DFT results

We ran r2SCAN+U on V2O3F [C2] and found that its V 3d orbital occupancy per atom is 3.0, its V 3d-band center vs. VBM (occupied states) is -3.01 eV, its O 2p orbital occupancy per atom is 4.9, its O 2p-band center vs. VBM (occupied states) is -4.20 eV, its F 2p orbital occupancy per atom is 5.6 and its F 2p-band center vs. VBM (occupied states) is -5.97 eV.
When ordered Hf0.5Zr0.5Se3 [P-1] is calculated with r2SCAN+rVV10, the formation energy per atom is -1.21 eV/atom.
When Ti4CO5(100) [C2/m] is calculated with DFT-r2SCAN, the specific surface energy is 0.82 J/m².
When Zr4NiRu [I422] is calculated with DFT-r2SCAN, the single-crystal elastic constant C11 is 168 GPa, the single-crystal elastic constant C12 is 155 GPa, the single-crystal elastic constant C13 is 76.4 GPa, the single-crystal elastic constant C33 is 150 GPa, the single-crystal elastic constant C44 is 22.6 GPa and the single-crystal elastic constant C66 is 23.2 GPa.
We ran DFT-r2SCAN on Ag2Nb3AsS6 [Amm2] and found that its formation energy per atom is -0.88 eV/atom.
When AuInSb [P3m1] is calculated with r2SCAN+SOC (remark: doubtful: it includes the strain energy of another functional's geometry), the formation energy per atom is -0.10 eV/atom.
When Cs2HgSiSe4 [I-42m] is calculated with PET-OMat-S (machine-learned potential), the cell volume per atom is 34.2 Å³/atom.
When GaN (F-43m) is measured, the highest zone-centre phonon is 552 cm⁻¹. When beta-gallium nitride is calculated with revPBE (remark: without LO-TO splitting), the maximum zone-center phonon frequency (no LO-TO splitting) is 507 1/cm.
We ran DFT-r2SCAN on SrCaZnP2 [Cmc2_1] (at 600 K) and found that its phonon frequency at 50% of cumulative κ_lat (grain size 100 nm) is 57 1/cm and its phonon frequency at 90% of cumulative κ_lat (grain size 100 nm) is 174 1/cm.
When ordered PbS0.4Se0.2Te0.4 [I4mm] (at 2 GPa) is calculated with PET-OMAD-S (machine-learned potential), the cell volume per atom is 28.4 Å³/atom.
We ran DFT-r2SCAN on La2PtAuAl6 [P4mm] and found that its density of states at the Fermi energy including spin-orbit interaction is 0.40 per eV per atom.
We ran DFT-r2SCAN on BaHg2(AsO4)2 [P-1] and found that its bulk modulus is 45 GPa.